Simulation summary

1. V₂RuB₂ (Cmmm, no. 65): r2SCAN meta-GGA absorptive part of the interband relative permittivity at 3 eV 26, absorptive part of the interband relative permittivity at 5 eV 12
2. SrNi₂Al (R3̄m, no. 166): PET-OMat-S (machine-learned potential) wavenumber of the lowest-lying optical phonon at the Brillouin zone centre (negative if imaginary) 77.67 1/cm
3. Au₉InBi₂ (P1̄, no. 2): r2SCAN meta-GGA E_form 0.0 eV per atom
4. Sn₂TeSe₆ (C2/m, no. 12): r2SCAN+rVV10 shear modulus G 17.7 GPa, Young modulus 44.6 GPa, ν 0.26, calculated density 5.74 g/cm^3, modulus of hydrostatic compression 24.8 GPa, universal elastic anisotropy index 3.2
5. Ca₆PdPt₅ (Cmmm, no. 65): r2SCAN meta-GGA Bader volume averaged over Ca sites 12.6 Å³, Bader volume averaged over Pd sites 26.6 Å³, Bader volume averaged over Pt sites 29.7 Å³
6. CaAl2 (P63/mmc): r2SCAN meta-GGA average net Bader charge per Ca atom 1.29 e, average net Bader charge per Al atom -0.64 e
7. LiYPd2P2 (P-3m1): r2SCAN meta-GGA average net Bader charge per Li atom 0.86 e, average net Bader charge per Y atom 1.81 e, average net Bader charge per Pd atom -0.47 e, average net Bader charge per P atom -0.87 e
8. Yb₃Pt₄ (R3̄, no. 148): r2SCAN meta-GGA volume per atom 20 Å³/atom; vs measured: volume = 19.28 Å³/atom (diffraction)
9. LiH2N (P-421m): DFT-LDA (remark: doubtful: it relaxed to a cell whose proportions differ from the given one's by over 8%; without LO-TO splitting) ω_max(Γ) 3135 1/cm; vs measured: LiH2N (I-4): highest zone-centre phonon = 3332 cm⁻¹ (asymmetric N-H stretch)
10. LaCo₂SbAs (P4/nmm, no. 129): r2SCAN meta-GGA total spin magnetization with SOC 1.32 μB per formula unit
11. Sn₂O(CN₂) (Pccn, no. 56), Sn-site In: r2SCAN with HSE06 band edges (remark: further charges may be stable) number of unpaired electrons in the 0 charge state 1, number of unpaired electrons in the -1 charge state 0.00
12. CoPt₃O₆ (Cmmm, no. 65), 600 K: r2SCAN+U a-axis phonon thermal conductivity κph 12 W m⁻¹ K⁻¹, lattice thermal conductivity along the b axis 10 W m⁻¹ K⁻¹, c-axis phonon thermal conductivity kph 17 W m⁻¹ K⁻¹
13. PbCo3(P2O7)2 (P21/c): r2SCAN+U elastic stiffness C11 154 GPa, elastic stiffness C12 65.4 GPa, elastic stiffness C13 76.0 GPa, elastic stiffness C22 133 GPa, elastic stiffness C23 70.4 GPa, elastic stiffness C33 203 GPa
14. USiAsO (Pmmn, no. 59): r2SCAN meta-GGA Drude plasma energy ħΩ_p 3.14 eV, √⟨v_F²⟩ 4.86 ×10⁵ m/s, interconnect figure of merit ρλ 26.2 ×10⁻¹⁶ Ω m², minimum plasma frequency 0.38 eV, ωp,max 4.23 eV, figure of merit ρλ along the optimal transport axis 13.7 ×10⁻¹⁶ Ω m²
15. fcc Pb(110) deposited on sillenite Bi₁₂GeO₂₀(110): r2SCAN+rVV10 (remark: this method failed a lab check: work of separation) interface separation energy 0.54 J/m²
16. C₁₀H₁₄N₈O₄S₂ (P2₁/c, no. 14), vacancy on the H sublattice, at (0.43, 0.11, 0.42) on a 4e lattice site: r2SCAN+rVV10 with HSE06 band edges zero-phonon line (ZPL) for hole capture at q = -1 2.73 eV, Franck–Condon shift for hole capture at charge -1 0.52 eV, ⟨ħω⟩ (h⁺ capture, initial q = -1) 139 meV, classical energy barrier for hole capture by multiphonon emission at charge -1 2.37 eV, free-to-bound emission peak (radiative hole capture, initial q = -1) 2.21 eV, photoluminescence linewidth at 300 K for recombination of a valence-band hole with the defect in charge state -1 0.64 eV
17. Ba₄La₃F₁₇ (P1, no. 1), Ba antisite on the La site, crystallographic site 1a located at 0.34, 0.21, 0.91: HSE06 hybrid DFT (remark: further charges may be stable) trap level Et − Ev (-1/0) 1.08 eV, trap depth Ec − Et (-1/0) 7.20 eV
18. K₄U₅O₁₅(TeO₃)₂ (P1̄, no. 2): r2SCAN meta-GGA minimum uranium–oxygen bond distance d_min 1.82 Å, minimum tellurium–oxygen bond distance d_min 1.86 Å, minimum potassium–oxygen bond distance d_min 2.65 Å
19. CuTa₂O₆ (Immm, no. 71): r2SCAN meta-GGA absolute value of the spin moment μS at the Cu site (SOC included) 0.66 μ_B
20. LaY₂Co₄Ga₂ (C2/m, no. 12): r2SCAN meta-GGA on-site magnetic moment m_La -0.08 μ_B, on-site magnetic moment m_Y -0.11 μ_B
21. HgZn4S3Te2 (R3m), (11-20) surface, 4.1 Å film: HSE06 hybrid DFT valence band maximum below the vacuum level 6.3 eV
22. ZrSi2-type HfSi₂ (021) surface, Si termination above Si and Hf: r2SCAN meta-GGA surface energy σ 1.4 J/m²
23. Mg₂MnPd₈ (C2/m, no. 12): r2SCAN meta-GGA shear modulus G 52.0 GPa, Young modulus 139 GPa, ν 0.34, calculated density 9.51 g/cm^3, modulus of hydrostatic compression 144 GPa, universal elastic anisotropy index 1.3
24. MgZn₂Se₂Te (P3m1, no. 156): HSE06 hybrid DFT calculated band gap Eg 1.5 eV